Task: estimate the PBEsol result for MoNbV₂C₃ (R3m, #160).
Answer: intrinsic resistivity at 300 K 52.2 uOhm cm

Q: What does r2SCAN+U+rVV10 give for Fe₂Cs₆O₅ (Cm, #8)?
A: The magnetic moment per atom is 0.00 μB/atom.

Task: estimate the HSE06 result for RhN₃H₉Cl₃ (P2₁/m, #11).
Answer: theoretical smallest direct gap 4.38 eV and theoretical Eg (with SOC) 4.34 eV

Task: estimate the r2SCAN+rVV10 result for ordered LaAs₀.₂₅P₀.₇₅ (Cmmm, #65).
Answer: optical absorption per unit volume of a small spherical particle in water between 400 and 700 nm 10 μm²/μm³ and optical absorption per unit volume of a small spherical particle in water between 700 and 1350 nm 4.7 μm²/μm³

Q: What does r2SCAN give for AlMnPt₂ (P4/mmm, #123)?
A: The plasma frequency is 3.77 eV, the RMS Fermi velocity is 6.36 ×10⁵ m/s, the resistivity–mean free path product (ρλ) is 23.8 ×10⁻¹⁶ Ω m², the lowest Drude plasma frequency is 3.42 eV, the largest principal value of ωp is 3.93 eV and the figure of merit ρλ along the optimal transport axis is 22.5 ×10⁻¹⁶ Ω m².

Q: What does r2SCAN give for Cu₂S (Pnma, #62)?
A: The average volume per atom is 15.1 A^3/atom.
Experimentally, Cu2S (P43212) has a volume of 15.02 Å³/atom (diffraction).

Task: estimate the HSE06 + spin-orbit coupling result for GaCa₃As₃ (Pnma, #62).
Answer: electrical conductivity per relaxation time σ/τ of the undoped material at 600 K 0.00049 ×10¹⁸ per Ω m s and electrical conductivity per relaxation time σ/τ of the undoped material at 900 K 0.020 ×10¹⁸ per Ω m s

Task: estimate the r2SCAN result for ThYbSi₂O₇ (C2, #5).
Answer: average volume per atom 13.9 A^3/atom